Simulation summary

When a BiOBr/WSi2N4 van der Waals heterostructure is calculated with r2SCAN+rVV10, the interlayer binding energy is 15.81 meV/Å², the van der Waals gap is 3.386 angstrom and the interface dipole is 0.027 eV.

When Pd13Si2 in P-1, triclinic is calculated with DFT (r2SCAN), the ρλ along the worst axis is 16.8 ×10⁻¹⁶ Ω m².

We ran DFT (r2SCAN) on Y2O2Te (yttrium oxytelluride) in P63/mmc, hexagonal and found that its E(VB) − E(VB−1) is 0.00 eV.

When TlErTe2 in R-3m, rhombohedral is calculated with r2SCAN+rVV10 and r2SCAN, the dimensionless Fröhlich coupling strength for electrons is 1.50, the electron polaron stabilization energy is 24 meV, the polaron-renormalized electron effective mass is 0.70 m₀, the Fröhlich α (holes) is 0.846, the polaronic binding energy of a hole is 13 meV and the effective mass of the hole polaron is 0.24 m₀.

When C21H17ClFN3O2 in P1, triclinic is calculated with r2SCAN+rVV10, the atomic volume is 9.8 Å³/atom. When it is measured, the volume is 10.26 Å³/atom (100 K, diffraction).

When Nb2Ru3Al in P4/mmm is calculated with DFT (r2SCAN), the elastic stiffness constant C11 is 340 GPa, the elastic stiffness constant C12 is 199 GPa, the elastic stiffness constant C13 is 178 GPa, the elastic stiffness constant C33 is 378 GPa, the elastic stiffness constant C44 is 93.1 GPa and the elastic stiffness constant C66 is 113 GPa.

When MgTiSiO5 in Cc, monoclinic (T = 600 K) is calculated with DFT (r2SCAN), the 50% thermal conductivity accumulation frequency at 100 nm grain size is 101 cm-1 and the 90% thermal conductivity accumulation frequency at 100 nm grain size is 473 cm-1.

When C8H21NO4S in P-1, triclinic is calculated with r2SCAN+rVV10, the E above hull is 80 meV/atom, the cohesive energy is 4.14 eV atom⁻¹ and the calculated density is 1.36 g/cm^3.

When a PtS2/MoO3 van der Waals heterostructure is calculated with HSE06 with r2SCAN's spin-orbit shift (remark: unreliable, as it has next to no gap), the computed bandgap of MoO3 is 3.037 eV and the computed bandgap of PtS2 is 2.621 eV.

We ran r2SCAN+U on NaCu2O3 in Cmmm and found that its largest local moment is 0.36 μ_B, its μ0M is 0.00 T, its absolute DOS spin polarization at EF is 0.00 % and its FM stabilisation energy against the most favourable competing order is -19.6 meV per magnetic atom.

When triclinic copper tungstate is calculated with MACE-MPA-0 (machine-learned potential) (remark: not the ground state), the softest optical mode frequency at q = 0 (negative if unstable) is 74.64 cm-1.

When Ta3WAs4 in C2, monoclinic is calculated with DFT (r2SCAN), the softest optical mode frequency at q = 0 (negative if unstable) is 106.8 cm-1.

We ran DFT (r2SCAN) on orthorhombic yttrium nickelate perovskite and found that its magnetic moment per atom is 0.20 Bohr magnetons per atom.

We ran DFT (r2SCAN) on Lu2ZnO4 in Fd-3m, cubic and found that its ηQ(O) is 0.00, its absolute value of the nuclear quadrupole coupling constant of oxygen is 3.22 MHz and its highest O NQR frequency is 0.966 MHz.

When the nitrogen–copper complex (N_{O}–Cu_{i}) in monoclinic hafnium oxide is calculated with PBE0 (remark: the host may rearrange around N_O–Cu_i(+6); N_O–Cu_i(+6) may not be converged), the pair binding energy (energy cost of separating the pair) for (N_{O}-Cu_{i})⁶⁺ from N_{O}⁴⁺ + Cu_{i}²⁺ is -1.54 eV.

We ran DFT (r2SCAN) on Ag2Au6Sb in Cmmm and found that its shortest Au–Au distance is 2.70 angstrom, its Au–Sb nearest-neighbor distance is 2.79 angstrom and its shortest Ag–Ag distance is 2.90 angstrom.